Calculated properties

Task: estimate the r²SCAN result for LiY3Zn2(11-22) [P-3m1, trigonal].
Answer: work function φ 3.1 eV

Q: What does r²SCAN give for MnCo3H4 [Pm-3m, cubic]?
A: The volume is 6 A^3/atom.

Task: estimate the r²SCAN result for Cu3Ta7O19 [P6_3/m, hexagonal].
Answer: linear strain along a (%) per 1% increase in volume 0.35 and relative change in cell parameter c (%) for a relative volume change of 1% 0.29

Q: What does GGA-PBEsol give for Pt3GeSi2 [C222, orthorhombic] (lattice fixed to that of Pt3PdSi2)?
A: The average nearest-neighbor distance is 2.449 angstrom and the mean bond length between the Ge site and its 4 nearest neighbours is 2.491 angstrom.

Task: estimate the r²SCAN result for Dion–Jacobson layered perovskite CsBa2Nb3O10.
Answer: mean Bader atomic volume of cesium 34.9 Å^3, mean Bader atomic volume of barium 20.9 Å^3, mean Bader atomic volume of niobium 9.5 Å^3 and mean Bader atomic volume of oxygen 14.4 Å^3

Q: What does r2SCAN+rVV10 give for Sr3SiO(100) [Pnma, orthorhombic]?
A: The surface ionization potential (IP) is 1.9 eV.

Task: estimate the r²SCAN result for Ba3Y2UO9 [P-3m1, trigonal].
Answer: conduction-band density-of-states effective mass 31 m_0, effective density of states at the conduction band edge at room temperature 4.4e+21 cm⁻³, energy separation between the two lowest conduction bands 0.77 eV, hole eff. mass 1.8 m_0, valence-band density-of-states effective mass 5.7 m_0 and effective valence band density of states (300 K) 3.4e+20 cm⁻³

Task: estimate the r2SCAN shifted to the HSE06 gap result for CaMgSi2P4 [I-4].
Answer: long-wavelength limit of the optical refractive index n∞ 2.91, high-frequency dielectric constant 8.47, index of refraction at 589 nm 3.26, Δn (long-wavelength limit) 0.123, 589 nm birefringence 0.084 and direct absorption onset at α = 1 μm⁻¹ 2.53 eV

Q: What does r2SCAN+U give for Ba3Fe2O5Br2 [I2_13, cubic] (remark: has imaginary modes)?
A: The phonon ω_min (imaginary modes negative) is -19 cm-1 and the maximum phonon frequency is 762 cm-1.

Q: What does r²SCAN give for Co4RuGa(001) [C2/m, monoclinic]?
A: The work function φ is 4.4 eV.

Q: What does r2SCAN+rVV10 give for amorphous Hf0.52Sr0.39Y0.09OxNy (N/(N+O) = 0.07) (remark: a learned potential made the glass; this method failed its lab check; its conductivities tend to be low)?
A: The κAF at room temperature is 0.688 W/m·K and the thermal diffusivity a (T = 300 K) is 0.311 mm²/s.

Q: What does Boltzmann equation in r2SCAN give for PtSe [P42/mmc]?
A: The r2SCAN BTE coherent share of κ_lat at room temperature is 0.20 %, the κL,max/κL,min at room temperature (r2SCAN, BTE) is 1.15, the worst-direction phonon thermal conductivity kph at room temperature (Boltzmann transport, r2SCAN) is 34.49 W/m·K, the mean fractional phonon linewidth at room temperature from r²SCAN Boltzmann transport calculations is 0.34 % and the Tr(κL)/3 (r2SCAN, T = 300 K) is 37.91 W/m·K.

Task: estimate the r²SCAN result for YHfIn [P4/nmm, tetragonal].
Answer: bare plasma frequency ωpl 2.82 eV, rms electron group velocity at EF 3.73 ×10⁵ m/s, bulk resistivity × electron mean free path 23.9 ×10⁻¹⁶ Ω m², minimum plasma frequency 1.02 eV, maximum plasma frequency 3.37 eV and figure of merit ρλ along the optimal transport axis 16.7 ×10⁻¹⁶ Ω m²

Q: What does HSE give for stibioclaudetite (SbAsO3) [P21/c]?
A: The computed minimum direct band gap is 4.59 eV.

Q: What does r²SCAN give for CaY2InO [P4/mmm, tetragonal]?
A: The O 2p electron count per atom (filled states) is 5.0 and the centre of gravity of the occupied O 2p states with respect to the Fermi energy is -6.31 eV.

Q: What does vdW-DF3-opt2 give for corundum-type vanadium(III) oxide [R-3c, rhombohedral]?
A: The bulk modulus is 244 GPa.
Measurements on it find a bulk modulus of 175 GPa (powder, X-ray diffraction under hydrostatic compression).

Q: What does r²SCAN give for lanthanum tristannide [P6_3/mmc, hexagonal]?
A: The lightness (L*) is 85, the CIELAB a* (+ red, − green) is 2, the CIE b* is 3 and the CIELAB chroma is 3.

Task: estimate the r²SCAN result for a defect pair of N replacing O and N replacing O in monoclinic zirconium dioxide [P2_1/c, monoclinic].
Answer: ε(4+/3+) − Ev 0.84 eV, ε(3+/2+) − Ev 1.59 eV, ε(2+/1+) − Ev 1.89 eV and ε(1+/2−) − Ev 1.91 eV

Q: What does r2SCAN+U give for La2FeAlO6 [R-3, rhombohedral]?
A: The electron effective mass is 4.00 m_0.

Task: estimate the r2SCAN+rVV10 result for Cs2IrI2Br4 [I4/mmm, tetragonal].
Answer: magnetisation μ0M 0.037 T and spin polarization P at the Fermi energy -100 %

Task: estimate the GGA-PBEsol result for Ba4Pb2BiAsSb2 [Pm].
Answer: volume 39 A^3/atom

Q: What does r2SCAN shifted to the HSE06 gap give for Bi6Ti3WO18 [P1, triclinic]?
A: The direct absorption onset at α = 1 μm⁻¹ is 4.04 eV, the computed energy difference ΔE (absorption onset minus band gap) is 0.49 eV, the direct absorption onset at α = 10 μm⁻¹ is 4.45 eV, the direct absorption coefficient at 589 nm is 0.00 per μm and the ideal solar cell efficiency for a 0.5 μm thick absorber with direct absorption only is 0.2 %.

Task: estimate the r²SCAN result for CuHg2InTe4 [I-42m, tetragonal] (temperature: 300).
Answer: four-phonon contribution to the total scattering rate of heat-carrying phonons at room temperature (r2SCAN) 27 % and κ-weighted median phonon MFP (r2SCAN, BTE, 300 K) 36.3 nm

Q: What does r²SCAN give for NbPdPt [Pmmm, orthorhombic]?
A: The ε2^inter(3 eV) is 24 and the ε2^inter(5 eV) is 10.